Computed values

Crystal & Space group & Case & Functional & Net moment [μB/atom] & observed \\
\hline
L10 NiFe & - & ε_[100] = -1.5%, uniaxial & TPSS & 1.6 & unstrained Fe0.5Ni0.5 (alloy, Fm-3m): saturation moment per atom 1.69 μB (experimental value quoted from Swartzendruber et al.) \\
TiTaTe4 & P2/m & - & r2SCAN+D4 & 0.0 & - \\
rhombohedral Y₈PtP₃Te₄ & R3̄m & - & r2SCAN+rVV10 & 0.1 & - \\
cubic MnIr₄Ga₃ & Fd3̄m & - & r2SCAN meta-GGA & 0.6 & - \\
monoclinic C₁₂H₉Cl₅FeN₃P₃ & P2₁/m & - & r2SCAN+rVV10 & 0.0 & - \\
rhombohedral Sr₂FeCuO₆ & R3̄ & - & r2SCAN+SOC & 0.4 & - \\
tetragonal NpSbTe & P4/nmm & - & DFT (PBEsol) & 1.2 & - \\
cubic Hf₂MoIr & Fm3̄m & - & r2SCAN meta-GGA & 0.1 & - \\
C4H12Br4FeAs & F-43m & +4.5% shear strain between [001] and [110] & TASK & 0.2 & - \\
hexagonal CaCo₃CuB & P6/mmm & - & DFT-LDA & 0.4 & - \\
RbAu & Fm-3m & - & r2SCAN meta-GGA & 0.0 & - \\
monoclinic MnGe & C2/m & - & r2SCAN meta-GGA & 0.0 & MnGe (cubic B20 (FeSi type), P213): saturation moment per atom 1 μB (ceramic, high-field magnetisation) \\
MnTeS2 & R-3m & +1% biaxial strain in the (0001) plane & DFT-LDA & 0.5 & - \\
monoclinic RbCdRuBr₆ & C2 & - & r2SCAN+rVV10 & 0.1 & - \\
monoclinic Ce₈TiS₁₇ & C2/m & - & r2SCAN meta-GGA & 0.0 & - \\
TiAl3-type VPt₃ & - & spins antiparallel between neighbouring (101) planes & r2SCAN meta-GGA & 0.0 & VPt3 (I4/mmm): saturation moment per atom 0.025 μB (4.2 K, high-field magnetization to 150 kOe) \\